{"compound": "orthorhombic Ti₂Ge", "space_group": "Pnma", "method": "r2SCAN", "average volume per atom [Å³/atom]": 16.5}
{"compound": "monoclinic RbTlZrS₃", "space_group": "P2₁/m", "method": "r2SCAN with spin–orbit coupling", "spin splitting of the valence band [meV]": 0.00, "linear-in-k valence-band spin-splitting parameter [eV Å]": 0.00, "CB spin splitting [meV]": 0.00, "CB spin-splitting coefficient α [eV Å]": 0.00}
{"compound": "tetragonal Ba₄SnP", "space_group": "P4/mmm", "method": "r2SCAN", "intensity reflection coefficient at 450 nm [%]": 36, "intensity reflection coefficient at 550 nm [%]": 33, "intensity reflection coefficient at 633 nm [%]": 31, "intensity reflection coefficient at 650 nm [%]": 31}
{"compound": "alpha-arsenic", "experiment": "Debye temperature = 285 K (approximate value)", "method": "r2SCAN+rVV10", "B/G ratio": 1.51, "speed of sound (longitudinal) [km s⁻¹]": 3.79, "shear wave velocity [km s⁻¹]": 2.25, "average sound velocity [km s⁻¹]": 2.49, "Debye temperature T_D [K]": 265, "amorphous limit of the lattice thermal conductivity [W m-1 K-1]": 0.59}
{"compound": "tetragonal Ca₂NiAuN", "space_group": "P4/mmm", "method": "SevenNet-l3i5 (machine-learned potential)", "wavenumber of the lowest-lying optical phonon at the Brillouin zone centre (negative if imaginary) [1/cm]": 44.57}
{"compound": "rhombohedral LiCa₃OsO₆", "space_group": "R3̄c", "experiment": "volume = 12.17 Å³/atom (290 K, diffraction)", "method": "PBEsol", "average volume per atom [Å³/atom]": 11.8}
{"compound": "hexagonal YbHgSn", "space_group": "P6₃mc", "method": "r2SCAN with spin–orbit coupling", "remark": "The undoped crystal's own electrons and holes change the coefficient by 10 μV/K or more up to 10²¹ per cm³ at 300 K, up to 10²¹ at 600 K and up to 10²¹ at 900 K, and the second set's often at heavier doping and lower temperature too. Those values, of which some even have their sign reversed, hang on the overlap, and on giving electrons and holes the same relaxation time. r2SCAN can close a real gap", "thermopower S (undoped, T = 300 K) [μV K⁻¹]": -53, "thermopower S (undoped, T = 600 K) [μV K⁻¹]": -70, "thermopower S (undoped, T = 900 K) [μV K⁻¹]": -75}
{"compound": "tetragonal TaCu₄Au₅", "space_group": "P4/mmm", "method": "r2SCAN", "bulk modulus B_0 [GPa]": 166}
{"compound": "orthorhombic Al₅GaP₅As", "space_group": "Pmm2", "system": "under +2.25% shear between [001] and [010]", "method": "SCAN+rVV10", "directional harmonic mean hole mass ⟨1/m_h*⟩⁻¹ [m_e]": 0.341}
{"compound": "Sr(OH)2", "space_group": "Pnma", "system": "Cl on O's site, site 4c at 0.37 0.25 0.87, in the growth that favours it most", "method": "r2SCAN with HSE06 band edges", "midgap formation energy [eV]": 1.22}
{"compound": "Sc6Ga2CO", "space_group": "Fm-3m", "method": "r2SCAN", "wavelength at the reflectance minimum [nm]": 560, "reflectivity at the bottom of the spectral dip [%]": 46}
{"compound": "Sr2YNbO6", "space_group": "P21/c", "method": "r2SCANh", "remark": "of the electrons alone, at long wavelengths", "refractive index n": 2.01, "birefringence Δn": 0.00951}
{"compound": "Sr3Co2AmO8", "space_group": "P1", "method": "HSE06", "remark": "In HSE06's run a moment on Co fell from 1.51 to 0.12 μB. In many like cases that we examined, a state that kept its moment lay lower in HSE06, so this gap may be a higher state's, and far off", "calculated E_g^dir [eV]": 1.90}
{"compound": "tetragonal Rb₃MnF₇", "space_group": "P4/mbm", "method": "r2SCAN with spin–orbit coupling", "m_L(Mn) with spins along the a direction [Bohr magnetons]": -0.017}
{"compound": "monoclinic C₁₀H₄N₂S₂", "space_group": "P2₁/c", "system": "(010) in-plane biaxial strain of +1%", "method": "r2SCAN+rVV10", "directional harmonic mean hole mass ⟨1/m_h*⟩⁻¹ [m_e]": 2.572}
{"compound": "alpha-zinc sulfate", "system": "Oᵢ center, in the growth limit that most favours this defect", "method": "r2SCAN with HSE06 band edges", "remark": "By its imaginary polar vibration the perfect crystal would distort at 0 K, and these numbers are for the undistorted form", "midgap formation energy [eV]": 3.35}
{"compound": "Y2NaAgS4", "space_group": "Pm", "method": "r2SCAN", "remark": "doubtful: the cell and its end members may not have kept one structure", "energy of mixing ΔE_mix (reference states: YAgS₂ and YNaS₂, both in space group P2/m) [meV/atom]": 7.454}
{"compound": "tetragonal HfTiMn₂", "space_group": "P4/mmm", "method": "r2SCAN", "m(Hf) [Bohr magnetons]": -0.50, "m(Ti) [Bohr magnetons]": -1.10, "m(Mn) [Bohr magnetons]": 3.11}
{"compound": "tetragonal Ni₄Zn₃Si", "space_group": "P4/mmm", "method": "r2SCAN", "colour parameter L*": 78, "CIE 1976 a* coordinate": 0.00, "b*": 16, "CIELAB chroma C*": 16}
{"compound": "hexagonal AgPdH₃", "space_group": "P6₃/mmc", "method": "PBEsol", "remark": "without LO-TO splitting", "highest-frequency Γ mode without LO–TO splitting [1/cm]": 1402}
{"compound": "Zn3STe2", "space_group": "C222", "system": "neutral Te-on-Zn antisite (next to 2 S and 2 Te), 24-atom cell", "method": "HSE06", "avg. 1NN radial relaxation around the defect (+ outward, − inward) [Å]": 0.327, "max. displacement of host atoms [Å]": 0.850}
{"compound": "rhombohedral FeCo₃Ni₄", "space_group": "R3m", "system": "(112̄0) surface, 3.7 Å thick layer", "method": "r2SCAN", "D(E) averaged from about 0.2 eV below to about 0.2 eV above E_F [states/eV per atom]": 0.840, "electron spin polarization in an energy window around E_F [%]": -80.31, "highest spin moment of any atom [Bohr magnetons]": 3.212}
{"compound": "Sr2Sn", "space_group": "Pnma", "system": "electrons", "method": "HSE06 with spin–orbit coupling", "Seebeck coefficient at room temperature and a carrier concentration of 1e+18 cm⁻³ [μV K⁻¹]": -343, "Seebeck coefficient at room temperature and a carrier concentration of 1e+19 cm⁻³ [μV K⁻¹]": -163, "Seebeck coefficient at room temperature and a carrier concentration of 1e+20 cm⁻³ [μV K⁻¹]": -86, "Seebeck coefficient at room temperature and a carrier concentration of 1e+21 cm⁻³ [μV K⁻¹]": -33}
{"compound": "orthorhombic La₃CuAg₃", "space_group": "Imm2", "method": "r2SCAN", "stiffness matrix element C11 [GPa]": 57.0, "stiffness matrix element C12 [GPa]": 39.0, "stiffness matrix element C13 [GPa]": 41.3, "stiffness matrix element C22 [GPa]": 81.3, "stiffness matrix element C23 [GPa]": 58.4, "stiffness matrix element C33 [GPa]": 74.6}